Computed values

compound & space group & case & method & remark & result & lab value \\
\hline
TiNbRu$_2$ & P4/mmm & - & MACE-MPA-0 (machine-learned potential) & - & formation enthalpy -0.49 eV atom⁻¹ & - \\
ZnNi$_3$CoO$_4$(PO$_4$) & Cm & - & DFT (r2SCAN) & - & volume 9.8 A^3/atom & - \\
K$_2$Ga$_2$As$_2$O$_7$ & P$\bar{3}$m1 & gap: G0W0 & the Bethe-Salpeter equation (on r2SCAN's bands) & - & Bethe-Salpeter binding energy E$_b$ of the first singlet exciton 1.453 eV; splitting between the lowest singlet and the lowest bright exciton 0.000 meV; E(first non-dark singlet) − E(S$_1$) 0.000 meV; total oscillator strength per unit volume of the lowest-energy bright exciton 4.40 per nm³; lowest bright exciton oscillator strength for optimally polarised light 6.6 per nm³; ΔE$_{ST}$ 916.0 meV & - \\
sodium bismuth tungstate & I$\bar{4}$ & - & r2SCAN, of the electrons alone, at long wavelengths & - & refr. index 2.112; birefringence Δn 0.062 & - \\
Mg$_2$Sn$_2$S$_3$Se & Cm & - & SevenNet-l3i5 (machine-learned potential) & - & softest optical mode frequency at q = 0 (negative if unstable) 39.24 cm⁻¹ & - \\
lithium fluoride & - & +1% [001] uniaxial strain & WC & doubtful & hole effective mass (harmonic mean over directions) 2.278 m_e & - \\
CdTlAs & P3m1 & - & DFT (r2SCAN) & - & formation enthalpy -0.07 eV atom⁻¹ & - \\
BaMgSe$_2$ & Cmc2$_1$ & - & r2SCAN+rVV10 & - & D$_{calc}$ 4.14 g/cc; energy relative to competing phases 130 meV atom⁻¹; E$_{coh}$ 4.17 eV atom⁻¹ & - \\
Cu3I2Cl & P-3m1 & - & r2SCAN+rVV10 & - & volume 23.7 A^3/atom & - \\
PdCuSn2 & P-3m1 & - & DFT (PBEsol) & - & density of states within about 0.2 eV of the Fermi energy 0.335 states/eV per atom; average band velocity magnitude at E$_F$ 10.11 10⁵ m/s; modulus of rigidity (Hill average) 34.94 GPa; E$_{Hill}$ 94.46 GPa; second-order elastic constant C$_{11}$ 133.7 GPa; second-order elastic constant C$_{12}$ 98.47 GPa & - \\
Ta$_2$Au & I4/mmm & - & DFT (PBE) & - & D$_{calc}$ 17.07 g/cc; energy relative to competing phases 186 meV atom⁻¹; E$_{coh}$ 6.38 eV atom⁻¹; density of states at the Fermi level 1.15 per eV per atom & - \\
HgMg$_3$S$_2$Se$_2$ & P3m1 & -3% isotropic strain within the (11$\bar{2}$0) plane & DFT (r2SCAN) & - & ΔE vs. the undeformed cell 10.42 meV atom⁻¹; average in-plane stress (σ$_{xx}$ + σ$_{yy}$)/2 (tensile > 0) -2.062 GPa & - \\
hafnium trihydride & Pm$\bar{3}$n & - & DFT (r2SCAN) & - & bulk modulus 158 GPa & - \\
stumpflite (PtSb) & - & - & DFT (PBEsol) & - & density of states within about 0.2 eV of the Fermi energy 0.450 states/eV per atom; average band velocity magnitude at E$_F$ 7.638 10⁵ m/s; modulus of rigidity (Hill average) 35.24 GPa; E$_{Hill}$ 97.68 GPa; second-order elastic constant C$_{11}$ 184.2 GPa; second-order elastic constant C$_{12}$ 126.5 GPa & - \\
strontium metavanadate & C2/m & - & DFT (PBEsol) & - & calculated direct band gap 2.94 eV & - \\
chalcopyrite zinc silicon arsenide & - & - & TASK & - & calculated energy difference ΔE$_g$ between the smallest direct and fundamental band gaps in TASK 0.00 eV & - \\
BeZnSeTe & R3m & -2% isotropic strain within the (0001) plane & DFT (LDA) & - & ΔE vs. the undeformed cell 8.215 meV atom⁻¹; average in-plane stress (σ$_{xx}$ + σ$_{yy}$)/2 (tensile > 0) -3.138 GPa & - \\
fluorite-type strontium chloride & Fm$\bar{3}$m & - & HSE06@PBE & - & calculated smallest direct gap 6.847 eV & band gap = 7.5 eV \\
gallium(III) phosphide & - & (110) slab, about 10 Å thick, with arsenic in place of the outermost phosphorus & DFT (PBEsol) & - & calculated smallest direct gap 1.458 eV & - \\
Mn$_5$Be$_2$CN & Pmm2 & - & r2SCAN+rVV10 & - & net magnetic moment μ 0.41 Bohr magnetons per atom & - \\
AgNbCl$_6$ & C2 & orbitals: Ag Cl Nb & r2SCAN+rVV10 & - & Nb d character at the valence band maximum of the free-standing monolayer 3 %; proportion of silver s states at the bottom of the conduction band of a free-standing single layer 5 %; Ag d character at the conduction band minimum of the free-standing monolayer 0.0 %; proportion of chlorine s states at the bottom of the conduction band of a free-standing single layer 0.0 %; monolayer CBM Cl(p) fraction 22 %; proportion of niobium s states at the bottom of the conduction band of a free-standing single layer 0.0 % & - \\
IrO2 & P42/mnm & - & DFT (r2SCAN) & - & density of states within about 0.2 eV of the Fermi energy 0.473 states/eV per atom & - \\
Sr$_2$Hg & I4/mmm & - & PBEsol with the coupling to phonons & - & linear specific heat coefficient 6.39 mJ/(mol K²) & - \\
HfIr3 & Pm-3m & - & revPBE & - & volume 15.8 A^3/atom & volume = 15.23 Å³/atom (diffraction) \\
fluorite cadmium(II) fluoride & Fm$\bar{3}$m & ε$_{biax}$ = +2.4% in the (001) plane, all other strains zero & DFT (r2SCAN) & doubtful & hole effective mass (harmonic mean over directions) 2.677 m_e & - \\
CrTiNbN$_3$ & P$\bar{3}$m1 & - & RPBE & - & net magnetic moment μ 0.36 Bohr magnetons per atom & - \\
vanadium(III) oxide & Ibca & - & DFT (r2SCAN) & - & maximum atomic magnetic moment μ$_{max}$ 1.59 μ_B; magnetization 0.91 T; absolute spin polarisation at the Fermi level 100 %; energetic preference for ferromagnetism over the lowest-lying alternative ordering 12 meV per magnetic atom & V2O3 (monoclinic, C2/c): ordered moment = 1.2 μB (for V, antiferromagnetic phase) \\
Pd5InP & P4/mmm & - & DFT (r2SCAN) & - & bulk resistivity at room temperature 12.6 micro-ohm cm & - \\
NbTaW$_2$ & Cmm2 & - & DFT (PBEsol) & without LO-TO splitting & ω$_{max}$(Γ) 217 cm⁻¹ & - \\
LaNiBN & P4/nmm & - & DFT (r2SCAN) & - & formation enthalpy -1.04 eV atom⁻¹ & - \\
rock-salt magnesium sulphide & Fm$\bar{3}$m & +3% [110]/[001] shear strain & GW (G₀W₀@PBE) & - & calculated E$_{gap}$ 4.03 eV & - \\
CaBi$_2$ & Cmcm & - & r2SCAN+rVV10 & - & formation enthalpy -0.64 eV atom⁻¹ & - \\